Computed values

CoGeIrSi, (100)-oriented slab, film thickness ~14 Å, plane indexed on the ordered lattice by RPBE → work function Φ 4.45 eV
bcc Li, -4.5% biaxial strain parallel to (001) by WC → near-Fermi-level density of states (DOS, window half-width ≈ 0.2 eV) 0.486 states/eV per atom, average vF 8.210 10⁵ m/s, free-carrier plasma energy averaged over all directions 6.722 eV, unscreened plasma energy in the basal plane 6.738 eV, c-axis Drude plasma frequency 6.691 eV, orientationally averaged ρλ figure of merit 9.377 10⁻¹⁶ Ω m² [observed: unstrained Li (Im-3m): plasma energy 6.4 eV (Drude fit to optical data), plasma energy 6.4 eV (by fitting optical data)]
tetragonal Ni₂SnZr₂ (P4/mbm) by r2SCAN → rigidity modulus 67 GPa, Young's modulus E 174 GPa
tetragonal InLiPd₄Si (P4/mmm) by r2SCAN → atomic volume 15.4 A^3/atom
hexagonal Be (P6₃/mmc), pressurized to 2.5 GPa by r2SCAN → ρ × λ parallel to the c axis 25.73 10⁻¹⁶ Ω m²
tetragonal Ba₂LiSb₃ (I4mm) by r2SCAN+rVV10 → density 5.64 g/cm³, energy relative to competing phases 94 meV per atom, cohesive energy per atom 3.36 eV/atom, electronic density of states at the Fermi level N(EF) 0.44 per eV per atom
MgAlF5 (Cm) by HSE06 → net spin moment 0.00 μ_B/atom
monoclinic Cl₆FeW (Cc), transition: Curie by r2SCAN+U+rVV10 fit to orders, Monte Carlo → Curie temperature from energy mapping 129 K
rhombohedral F₄NaY (R3̄m) by PBE → calculated E_gap 6.75 eV
hexagonal AsLaNi (P6̄m2) by PBE → calculated E_gap 0.00 eV
orthorhombic P₂Rb₂S₆ (Immm) by r2SCAN+rVV10 → net spin moment 0.00 μ_B/atom
orthorhombic Cu₂PbS₄Si (Ama2) by r2SCAN → density 5.05 g/cm³, energy relative to competing phases 20 meV per atom, cohesive energy per atom 3.96 eV/atom [observed: Cu2PbS4Si (α, trigonal): density 5.0664 g/cm³ (calculated from X-ray cell)]